Task: estimate the PET-OMAD-S (machine-learned potential) result for IrTa (P4/mmm, No. 123) (uniaxial strain ε = +0.5% along [100]) (remark: without LO-TO splitting).
Answer: top optical phonon 182 cm⁻¹

Task: estimate the PET-OMat-S (machine-learned potential) result for Al2PAs (R-3m) (+2.4% biaxial strain in the (0001) plane, other dimensions held) (remark: without LO-TO splitting).
Answer: top optical phonon 307 cm⁻¹

Task: estimate the MEAM (force field) result for L12 FePt$_{3}$ (Pm$\bar{3}$m, No. 221) (uniaxial strain ε = -1.5% along [110]) (remark: not the ground state; without LO-TO splitting).
Answer: top optical phonon 221 cm⁻¹

Task: estimate the r2SCAN result for CdZrF6 (Fm-3m) (remark: has imaginary modes; without LO-TO splitting).
Answer: top optical phonon 645 cm⁻¹

Q: What does r²SCAN+rVV10 give for Y4OsBr4 (C2/c) (remark: without LO-TO splitting)?
A: The top optical phonon is 221 cm⁻¹.

Q: What does PBEsol give for O$_{6}$Ru$_{2}$Sr (P$\bar{3}$1m, No. 162) ([1$\bar{1}$00], [0001] shear strain component = +1.5%) (remark: without LO-TO splitting)?
A: The top optical phonon is 653 cm⁻¹.
Experimentally, unstrained O6Ru2Sr (layered hexagonal, Ru honeycomb, P-31m) has a highest zone-centre phonon of 632.5 cm⁻¹ (powder, 300 K, polarized Raman).

Task: estimate the r2SCAN result for PbSeSnTe (P2$_{1}$/m, No. 11) ([100], [010] shear strain component = +2.4%) (remark: without LO-TO splitting).
Answer: top optical phonon 124 cm⁻¹

Q: What does PBEsol give for ordered Mg$_{0.2}$Cd$_{0.8}$O (I$\bar{4}$, No. 82) (-2.25% [001] uniaxial strain, lateral dimensions fixed) (remark: without LO-TO splitting)?
A: The top optical phonon is 529 cm⁻¹.

Task: estimate the r²SCAN0 result for O$_{5}$SiSr$_{3}$ (I4/mcm, No. 140) (remark: without LO-TO splitting).
Answer: top optical phonon 974 cm⁻¹

Q: What does r2SCAN give for CGe$_{2}$Si$_{4}$Sn (Cm, No. 8) ((001) in-plane biaxial strain of -4.5%) (remark: without LO-TO splitting)?
A: The top optical phonon is 773 cm⁻¹.

Task: estimate the r²SCAN+rVV10 result for BiOSbSr$_{4}$ (I4mm, No. 107) (remark: without LO-TO splitting).
Answer: top optical phonon 294 cm⁻¹

Q: What does HSE06+D3(BJ) give for PSSb (P4/nmm, No. 129) (remark: without LO-TO splitting)?
A: The top optical phonon is 245 cm⁻¹.

Task: estimate the PET-MAD-S 1.6+D3(BJ) (machine-learned potential) result for AgNCO (P21/m) (remark: without LO-TO splitting).
Answer: top optical phonon 2213 cm⁻¹
Experimentally, it has a highest zone-centre phonon of 2152 cm⁻¹ (powder, FT-IR absorption).

Q: What does r²SCAN+rVV10 give for C2H4AgN5O5 (Cc, no. 9) (remark: without LO-TO splitting)?
A: The top optical phonon is 3455 cm⁻¹.

Q: What does PBEsol give for AgBa$_{2}$O$_{6}$Sb (I4/m, No. 87) (remark: without LO-TO splitting)?
A: The top optical phonon is 655 cm⁻¹.

Q: What does PBEsol give for LiAlSe2 (I-42d) (remark: without LO-TO splitting)?
A: The top optical phonon is 375 cm⁻¹.